{"formula": "BeTe", "sg": "F-43m", "case": "at 4 GPa", "xc": "DFT-LDA", "bulk elastic modulus [GPa]": 80, "measured": "BeTe (zinc blende (B3), F-43m) at ambient pressure: bulk modulus 66.8 GPa (powder, 300 K)"}
{"formula": "Li₇NS₂", "sg": "No. 164", "xc": "DFT (PBE)", "bulk elastic modulus [GPa]": 40}
{"formula": "lutetium cobaltite perovskite", "sg": "No. 62", "xc": "r2SCAN meta-GGA", "bulk elastic modulus [GPa]": 231}
{"formula": "BaSr₃N₂Br₂", "sg": "No. 6", "xc": "DFT (PBEsol)", "bulk elastic modulus [GPa]": 48}